formula; symmetry; case; functional; remark; result; lab value
Mg9In4; I4/m; -; r²SCAN; -; "C11 70.9 GPa; C12 36.1 GPa; C13 29.0 GPa; C33 73.7 GPa; C44 21.8 GPa; C66 19.2 GPa"; -
Cu2Au2Si; Fmm2; -; HSE06; -; calculated band gap 0.0 eV; -
BeP2; P41212; (111) surface, ending in half a plane of Be over BeP; r²SCAN; -; Be surface-atom displacement along the outward normal, referenced to the slab center -0.67 angstrom; -
Y2IrAg; Fm-3m; -; r²SCAN; -; "shortest Y–Ag distance 3.03 angstrom; shortest Y–Ir distance 3.03 angstrom"; -
mercuric chloride (HgCl2); Pnma; -; r²SCAN; -; cell volume per atom 28 Å³ per atom; volume 27.37 Å³/atom (diffraction)
BaCu3; P63/mmc; -; r²SCAN; -; "Ba 5d projected DOS at the Fermi level (states/eV per Ba atom) 0.80; Cu 3d projected DOS at the Fermi level (states/eV per Cu atom) 0.11"; -
Ba5InAl5; P-6m2; cadmium dopant on an aluminum site (4-fold site), substituted fraction x = 1/15; HSE06; doubtful: the cells may differ in a second way, such as a distortion that only some of them made, so their differences needn't come from the stated change; substitutional energy 0.2 eV; -
HfV4W; F-43m; -; r²SCAN; -; μ_V 0.04 Bohr magnetons; -
NiAs-type AlAs; P63/mmc; -2.4% biaxial strain in the (0001) plane; LDA; -; wavenumber of the lowest-lying optical phonon at the Brillouin zone centre (negative if imaginary) 149.6 1/cm; -
HfZrInC; R3m; -; r²SCAN; -; "electric field gradient V_zz at C 0.28 ×10²¹ V/m²; electric field gradient asymmetry η at the carbon nucleus 0.00"; -
C15 NbCr2; Fd-3m; platinum dopant on a niobium site, substituted fraction x = 1/8; PET-OMAD-S (machine-learned potential); -; substitutional energy -0.4 eV; -
V2Te2O9; Fdd2; -; HSE06, of the electrons alone, at long wavelengths; -; "birefringence magnitude 0.034; index of refraction (n) 2.076"; -
V4CrRh; Cmmm; -; r²SCAN; -; bulk modulus 165 GPa; -
(221) Hf2NbIn surface; Cmcm; -; r2SCAN+rVV10; -; surface energy 2.1 J m⁻²; -
Bi2LaAlO6; P4/mmm; -; r²SCAN; -; "ρ_calc 7.824 g cm⁻³; average nearest-neighbor distance ⟨d_NN⟩ 2.131 angstrom; cell length a 5.772 angstrom; c-axis lattice parameter 4.331 angstrom; ⟨d_NN⟩ (La site, 6-fold coordination) 2.238 angstrom"; -
(011) UTe4Br5 surface; P-1; Te termination above Te, Te (out of Te2Br), Te, Te, TeBr (out of Te2Br), TeBr, Te and 2 Br; r2SCAN+rVV10; -; μ_loc (topmost U atoms) 1.94 Bohr magnetons; -
BaRu2Ge2; Fddd; under biaxial strain of +1.5% in the (010) plane; r²SCAN; -; "longest Ba–neighbour distance in the first coordination sphere 3.765 angstrom; out-of-plane strain ε_⊥ for the (010) orientation -1.195 %"; -
C6H8BrN3O2; P21/c; -; r2SCAN+rVV10; -; "per-atom electron population of the occupied N(2p) states 2.9; N 2p-band center vs. VBM (occupied states) -5.24 eV; per-atom electron population of the occupied Br(4p) states 5.1; Br 4p-band center vs. VBM (occupied states) -1.65 eV"; -
Na2SCl4IBr; I4; -; r2SCAN+D3(BJ)-ATM+SOC; -; formation enthalpy -1.0 eV atom⁻¹; -
BiTe2Br4; P-1; -; HSE06+D3; -; cell volume per atom 38 Å³ per atom; -
Cs2TeS4; C2/m; -; AFQMC on cohesion (against r2SCAN+rVV10); -; change in cohesive energy on going from DFT to auxiliary-field QMC -0.10 eV atom⁻¹; -
Al3O3N; R-3m; carbon dopant on an oxygen site, at the chemical potential limit most favorable to the defect; r2SCAN with HSE06 band edges; further charges may be stable; formation energy in the -2 charge state with the Fermi level at the valence band maximum 10.70 eV; -
ZrNbGa; I4/mmm; -; r²SCAN; -; "rigidity modulus 48 GPa; tensile modulus 130 GPa"; -
Zn2(NH3)Se2; Pmn21; arsenic dopant on a selenium site; the study of a defect in HSE06 (with r2SCAN+rVV10's lattice and size correction); -; "HSE06 donor ionization energy 2.25 eV; E_A − E_VBM of the defect (HSE06) 0.84 eV; HSE06 ionization energy of the deepest defect level, measured from the nearer band edge 0.84 eV"; -
K3CaMn2Cl9; P-3m1; -; r2SCAN+U+rVV10; -; "electric field gradient V_zz at Ca -0.39 ×10²¹ V/m²; electric field gradient asymmetry η at the calcium nucleus 0.00; Ca quadrupolar coupling constant C_Q (absolute value) 0.381 MHz; max. NQR freq. (Ca) 0.082 MHz; electric field gradient V_zz at Mn 0.127 ×10²¹ V/m²; electric field gradient asymmetry η at the manganese nucleus 0.00"; -
yttrium chromate(V) (YCrO4); I4122; -; r2SCAN+U; -; "energy above the ground-state hull 0.0 meV/atom; ρ_calc 4.31 g cm⁻³"; -
Mg6Rh2Pd; P-3m1; -; r²SCAN; -; "intraband plasma frequency 4.88 eV; Fermi-surface rms average of v_F 8.03 ×10⁵ m/s; ρλ 17.5 ×10⁻¹⁶ Ω m²; minimum plasma frequency 4.20 eV; maximum plasma frequency 5.19 eV; resistivity–mean free path product along the best axis 15.8 ×10⁻¹⁶ Ω m²"; -
LaAg3In2; C2/m; -; r²SCAN; -; "distance between nearest silver atoms 2.77 angstrom; shortest Ag–In distance 2.78 angstrom; shortest La–Ag distance 3.25 angstrom"; -
RbPdIrO6; P312; -; r²SCAN; -; total magnetic moment per atom 0.2 μB/atom; -
V3CoGaSe8; R3m; arsenic dopant on a selenium site (next to 1 Ga and 3 V), substituted fraction x = 1/16; MS-PBEl; doubtful: the average over energy may be far from the value at the Fermi level itself, and can even change the other way; "D(E) averaged from about 0.4 eV below to about 0.4 eV above E_F 0.270 states/eV per atom; spin polarization near the Fermi level 57.12 %"; -
Ca2Co2BSi; Immm; under biaxial strain of -2% in the (100) plane; LDA; -; calculated band gap 0.0 eV; -
InAlAs (In content 56.25%)–InP heterointerface, coherently strained to (001)-oriented InP; -; -; HSE06 + spin-orbit coupling; -; "conduction-band offset (second layer minus the first layer) -0.139 eV; valence-band offset (first layer minus the second layer) 0.230 eV; calculated band gap E_g of the first layer 1.29 eV; calculated band gap E_g of the second layer 1.38 eV"; -